Tl3MnCl5 (I4/mcm) by r2SCAN+U+rVV10 -> AFM ordering temperature (TN) 5.1 K, TMF 7.5 K, TCW -7.5 K, energy span of the magnon dispersion 0.78 meV, spin-wave velocity vsw (maximum) 0.44 km/s, slowest magnon speed 0.34 km/s
Rb2TaCl4F2 (C2/m) by r2SCAN+rVV10 -> AFM ordering temperature (TN) 8.6 K, TMF 21 K, TCW -21 K, energy span of the magnon dispersion 11 meV, spin-wave velocity vsw (maximum) 8.2 km/s
Mg2MnSbO6 (P1) by r2SCAN+U -> AFM ordering temperature (TN) 8.6 K, TMF 16 K, TCW -1.6 K
Rb3Mn2Cl7 (I4/mmm) by r2SCAN+U+rVV10 -> AFM ordering temperature (TN) 66 K, TMF 128 K, TCW -153 K, energy span of the magnon dispersion 13 meV, spin-wave velocity vsw (maximum) 6.6 km/s; vs measured: Néel temperature = 64.5 K (Sr3Ti2O7 type, three-dimensional ordering, approximate)
CrVO3 (R-3) by r2SCAN+U -> AFM ordering temperature (TN) 143 K, TMF 216 K, TCW -48 K, energy span of the magnon dispersion 58 meV, spin-wave velocity vsw (maximum) 7.1 km/s, slowest magnon speed 4.4 km/s; vs measured: CrVO3 (phase not stated): Néel temperature = 163 K (approximate)
TlMnCl3 (Pnma) by r2SCAN+U -> AFM ordering temperature (TN) 88 K, TMF 128 K, TCW -155 K, energy span of the magnon dispersion 13 meV, spin-wave velocity vsw (maximum) 5.9 km/s; vs measured: TlMnCl3 (phase not stated): Néel temperature = 118 K (weakly ferromagnetic at 108 K), Curie-Weiss temperature = -259 K
Rb2LiTiCl6 (C2/m) by r2SCAN+U+rVV10 -> AFM ordering temperature (TN) 0.81 K, TMF 1.2 K, TCW -1.5 K, energy span of the magnon dispersion 0.72 meV, spin-wave velocity vsw (maximum) 0.52 km/s, slowest magnon speed 0.15 km/s
quadruple perovskite YCu3Fe4O12 (Im-3) by DFT-r2SCAN -> AFM ordering temperature (TN) 606 K, TMF 836 K, TCW -867 K, energy span of the magnon dispersion 99 meV, spin-wave velocity vsw (maximum) 31 km/s
FeRhNbO6 (P42nm) by r2SCAN+U -> AFM ordering temperature (TN) 138 K, TMF 179 K, TCW 101 K, energy span of the magnon dispersion 36 meV, spin-wave velocity vsw (maximum) 6.2 km/s, slowest magnon speed 4.7 km/s
botallackite (Cu2(OH)3Cl) by r2SCAN+U+rVV10 -> AFM ordering temperature (TN) 14 K, TMF 27 K, TCW -3.9 K, energy span of the magnon dispersion 22 meV, spin-wave velocity vsw (maximum) 2.1 km/s, slowest magnon speed 1.0 km/s; vs measured: Néel temperature = 7.2 K
Rb2NbBr5Cl (I4mm) by r2SCAN+rVV10 -> AFM ordering temperature (TN) 8.9 K, TMF 22 K, TCW -21 K, energy span of the magnon dispersion 11 meV, spin-wave velocity vsw (maximum) 9.1 km/s
La2CoAuN (P4/mmm) by DFT-r2SCAN -> AFM ordering temperature (TN) 354 K, TMF 748 K, TCW 404 K, energy span of the magnon dispersion 607 meV
GdSeI (Pmmn) by r2SCAN+rVV10 -> AFM ordering temperature (TN) 2.9 K, TMF 9.4 K, TCW -19 K, energy span of the magnon dispersion 0.96 meV, spin-wave velocity vsw (maximum) 0.64 km/s
MnSiF6 (R-3) by r2SCAN+U -> AFM ordering temperature (TN) 1.2 K, TMF 1.8 K, TCW -2.0 K, energy span of the magnon dispersion 0.20 meV, spin-wave velocity vsw (maximum) 0.13 km/s, slowest magnon speed 0.05 km/s
Na2GdYO4 (I-4m2) by DFT-r2SCAN -> AFM ordering temperature (TN) 1.8 K, TMF 4.2 K, TCW -4.4 K, energy span of the magnon dispersion 0.32 meV, spin-wave velocity vsw (maximum) 0.16 km/s
TiFeSi2 (Pbam) by DFT-r2SCAN -> AFM ordering temperature (TN) 218 K, TMF 550 K, TCW 313 K, energy span of the magnon dispersion 366 meV, spin-wave velocity vsw (maximum) 26 km/s, slowest magnon speed 18 km/s